First-principles data

r2SCAN run on LaCoRuO₆ in P312 finished: Curie temperature T_C = 138 K, T_MFA = 211 K, Weiss temperature = 38 K, width of the magnon spectrum = 293 meV
PET-OMAD-S (machine-learned potential) run on LaZr₂Ir₂(100) surface in I4/mmm, slab thickness = 9.0 Å finished: surface formation energy = 1.47 J m-2
HSE06 run on Ba₃TiS₅ in I4/mcm, chromium at the titanium position (Cr_Ti) finished: (0/-1) charge transition level above the VBM = 1.03 eV, (0/-1) charge transition level below the CBM = 1.18 eV, (-1/-2) charge transition level above the VBM = 2.06 eV, (-1/-2) charge transition level below the CBM = 0.15 eV
r2SCAN+rVV10 run on Ba₃Cd₂As₄ in C2/m finished: stiffness coefficient c46 = 5.3 GPa
r2SCAN+SOC run on Cs5KBi2 in P-6m2, Ba substituting for K, 1 in 4 (remark: doubtful: it includes the strain energy of another functional's geometry) finished: substitution energy = -0.14 eV
r2SCAN+rVV10 run on amorphous Hf55Ta45 oxide (remark: a learned potential made the glass) finished: harmonic specific heat at 100 K = 0.120 J/(g K), harmonic specific heat at 150 K = 0.176 J/(g K), harmonic specific heat at 200 K = 0.220 J/(g K), harmonic specific heat at 250 K = 0.254 J/(g K), harmonic specific heat at 300 K = 0.279 J/(g K), harmonic specific heat at 400 K = 0.312 J/(g K)
r2SCAN+rVV10 run on C₉H₁₅N₃O₆S in P1̄ finished: number of electrons in occupied 2p states per N atom = 3.9, N 2p-band center vs. VBM (occupied states) = -7.37 eV, number of electrons in occupied 3p states per S atom = 3.9, S 3p-band center vs. VBM (occupied states) = -3.20 eV
r2SCAN run on Au9Ga2Bi in P6/mmm finished: formation energy from the elements = -0.01 eV per atom
r2SCAN run on Hf₆Rh₅Ir in Immm finished: Drude plasma energy ħΩ_p = 4.65 eV, root mean square (RMS) electron velocity on the Fermi surface = 4.41 ×10⁵ m/s, ρλ = 10.6 ×10⁻¹⁶ Ω m², smallest intraband plasma frequency = 4.06 eV, max. plasma freq. = 5.41 eV, ρλ product along the best axis = 8.05 ×10⁻¹⁶ Ω m²
r2SCAN+rVV10 run on C14H12ClIN2O3 in P-1 finished: EFG tensor eigenvalue V_zz for I = 111 ×10²¹ V/m², EFG asymmetry (I) = 0.04, absolute value of eQV_zz/h at the iodine nucleus = 1840 MHz, highest zero-field quadrupole resonance frequency of the I nuclei = 552 MHz, EFG tensor eigenvalue V_zz for Cl = 34.5 ×10²¹ V/m², EFG asymmetry (Cl) = 0.14
r2SCAN+rVV10 run on Fm3̄m HfO₂(110) covered by Fm3̄m MgO(100), coincidence cell 2 finished: work of separation (WoS) = 1.26 J m-2, minimum interfacial distance = 1.99 angstrom, interface dipole (ID) = -0.701 eV
r2SCAN run on Ca23AgHf4O32 in P2/m finished: cell volume per atom = 14.4 Å³ per atom
HSE06 run on MgB₂GeN₄ in I4̄2m finished: calculated bandgap energy = 4.49 eV
r2SCAN+rVV10 run on Fd3̄m ZnAl₂O₄(110) covered by Fddd Ag₂SO₄(011) finished: work of separation (WoS) = 1.50 J m-2, minimum interfacial distance = 1.89 angstrom, interface dipole (ID) = -1.02 eV
PET-OMat-S (machine-learned potential) run on SrCaO4 in C2, -1.5% biaxial strain in the (001) plane finished: lowest zone-centre optic mode frequency (negative when imaginary) = 126.3 cm⁻¹, lattice thermal conductivity at 300 K, averaged over x, y and z = 5.200 W/mK, Tr(κ_L)/3 at 300 K with zero isotopic mass variance = 5.221 W/mK
r2SCAN run on V₂ZnSn₂ in P4/nmm finished: formation energy from the elements = 0.03 eV per atom
r2SCAN+rVV10 run on NaLiMnTe2 in P3m1 finished: electron effective mass = 1.50 mₑ
r2SCAN shifted to the HSE06 gap run on TaIrCuGa in F4̄3m finished: optical absorption coefficient for vertical transitions at a wavelength of 589 nm = 31 per μm, maximum theoretical PV efficiency for a 0.5-micrometer-thick absorber (direct absorption only) = 12.5 %
r2SCAN+rVV10 run on Cu₂SbTe₂ in P6₃/mmc finished: L* (CIELAB colour) = 85, CIE 1976 a* coordinate = -1, colour coordinate b* = -2, C* (CIELAB color) = 2
WC run on NiAgPd₂In₂ in P3m1 finished: electronic DOS in a window of about ±0.2 eV centered on the Fermi energy = 0.447 states/eV per atom
r2SCAN+rVV10 run on Cs₂HfS₃ in Cmcm, T/K = 300 finished: 100 × F_cubic/F_harmonic at classical thermal displacements = 20, four-phonon percentage of the total scattering rate of heat-carrying phonons = 19, coherence contribution to lattice thermal conductivity in percent = 15
r2SCAN with HSE06 band edges run on largely disordered ReSc on amorphous ZrO2 with 2 O/nm² between them (remark: a learned potential made the glass; doubtful) finished: φ_Bp = 4.164 eV
PBEsol run on CaCoOS in Cmc21 finished: maximum local spin moment = 1.889 μ_B [experiment: CaCoOS (P63mc): ordered moment = 2.72 μB (for Co, 8 K, neutron powder diffraction)]
r2SCAN run on WNiPd in Cmcm finished: real part of the dielectric function at 633 nm = 8.6, imaginary part of the relative permittivity at 633 nm = 30
r2SCAN run on Sr₄N₂BrCl in R3̄m finished: distance between the nearest strontium and nitrogen atoms = 2.62 angstrom, distance between the nearest strontium and chlorine atoms = 3.13 angstrom, distance between the nearest strontium and bromine atoms = 3.25 angstrom
PET-OMAD-S (machine-learned potential) run on Ta₂NbW₂Si₄ in C2/m (remark: without LO-TO splitting) finished: top zone-centre optical mode = 454 cm⁻¹
r2SCAN+rVV10 run on P6₃/mmc V₂AlC(0001) covered by P6₃/mmc Ti₃AlC₂(0001) finished: work of separation (WoS) = 4.79 J m-2, minimum interfacial distance = 2.56 angstrom, ΔΦ (Ti₃AlC₂ relative to V₂AlC) = -0.04 eV
HSE06 with spin–orbit coupling run on Zn(N₃)₂ in C2, holes in the valence band finished: Seebeck coefficient S at T = 600 K and doping concentration 1e+18 cm⁻³ = 712 μV/K, Seebeck coefficient S at T = 600 K and doping concentration 1e+19 cm⁻³ = 514 μV/K, Seebeck coefficient S at T = 600 K and doping concentration 1e+20 cm⁻³ = 320 μV/K, Seebeck coefficient S at T = 600 K and doping concentration 1e+21 cm⁻³ = 153 μV/K
r2SCAN with spin–orbit coupling run on Zr₂V₃Fe in R3̄m finished: magnetocrystalline anisotropy constant = -0.72 MJ/m³, magnetocrystalline anisotropy (MCA) = -0.11 meV per magnetic atom, total spin magnetisation (μ₀M_spin) = 0.14 T
HSE06 run on X2-Y₂SiO₅, oxygen self-interstitial (Oᵢ) finished: (+2/0) charge transition level above the VBM = 1.08 eV, (+2/0) charge transition level below the CBM = 5.42 eV, (0/-2) charge transition level above the VBM = 3.06 eV, (0/-2) charge transition level below the CBM = 3.44 eV
rVV10 run on In₃N₂ in R3̄m finished: lowest zone-centre optic mode frequency (negative when imaginary) = 69.38 cm⁻¹
r2SCAN run on SrIr2CuGa4 in R-3m, 193Ir Mössbauer spectrum finished: δ(Ir) relative to metallic Ir = 0.36 mm/s